According to DFT-PBEsol, AgAl6CoCu2 [P3m1] (remark: without LO-TO splitting) has a highest phonon wavenumber at q = 0 (without LO–TO splitting) of 370 cm⁻¹.

According to DFT-r2SCAN, MoO9Sc2Sr3 [C2/m] (remark: has imaginary modes; without LO-TO splitting) has a highest phonon wavenumber at q = 0 (without LO–TO splitting) of 820 cm⁻¹.

At the DFT-r2SCAN level, Ca5Si3 [I4/mcm] (remark: without LO-TO splitting) shows a highest phonon wavenumber at q = 0 (without LO–TO splitting) of 384 cm⁻¹.

According to PET-OMAD-S (machine-learned potential), Al3As3GaSb [R3m] (ε_[1-100] = -1.2%, uniaxial) (remark: without LO-TO splitting) has a highest phonon wavenumber at q = 0 (without LO–TO splitting) of 358 cm⁻¹.

At the PET-OMat-S (machine-learned potential) level, Cs2F6LiN [Fm-3m] (at a pressure of 3 GPa) (remark: without LO-TO splitting) shows a highest phonon wavenumber at q = 0 (without LO–TO splitting) of 437 cm⁻¹.

According to DFT-r2SCAN, Ca3Mn2O5 [Immm] (remark: without LO-TO splitting) has a highest phonon wavenumber at q = 0 (without LO–TO splitting) of 637 cm⁻¹.

At the r2SCAN+U level, F6FeIn [P-31c] (remark: without LO-TO splitting) shows a highest phonon wavenumber at q = 0 (without LO–TO splitting) of 623 cm⁻¹.

According to DFT-r2SCAN, Au3Sb4Tm3 [I-43d] (remark: without LO-TO splitting) has a highest phonon wavenumber at q = 0 (without LO–TO splitting) of 180 cm⁻¹.

According to r2SCAN+rVV10, GaInMgSe4 [I-4] (remark: without LO-TO splitting) has a highest phonon wavenumber at q = 0 (without LO–TO splitting) of 290 cm⁻¹.

According to PET-OMAD-S (machine-learned potential), CsNaSe [P-6m2] (remark: without LO-TO splitting) has a highest phonon wavenumber at q = 0 (without LO–TO splitting) of 205 cm⁻¹.

At the PET-OMAD-S (machine-learned potential) level, TiTaRu4Al2 [P4/mmm] (remark: without LO-TO splitting) shows a highest phonon wavenumber at q = 0 (without LO–TO splitting) of 359 cm⁻¹.

At the DFT-r2SCAN level, AgF6MgZn [C2/c] (remark: without LO-TO splitting) shows a highest phonon wavenumber at q = 0 (without LO–TO splitting) of 499 cm⁻¹.

According to r2SCAN+rVV10, Ag3Bi3MnSe8 [R-3m] (remark: without LO-TO splitting) has a highest phonon wavenumber at q = 0 (without LO–TO splitting) of 212 cm⁻¹.

Experimentally, Al2O3 (corundum, R-3c) at ambient pressure has a highest zone-centre phonon of 751 cm⁻¹ (ceramic, Raman backscattering). According to DFT-PBEsol, aluminium oxide [P63/mmc] (at a pressure of 8 GPa) (remark: without LO-TO splitting) has a highest phonon wavenumber at q = 0 (without LO–TO splitting) of 883 cm⁻¹.

According to DFT-PBEsol, Br5CsLi3Rb [Cm] (remark: without LO-TO splitting) has a highest phonon wavenumber at q = 0 (without LO–TO splitting) of 345 cm⁻¹.

According to SevenNet-0 (machine-learned potential), Au5Y [F-43m] (remark: without LO-TO splitting) has a highest phonon wavenumber at q = 0 (without LO–TO splitting) of 209 cm⁻¹.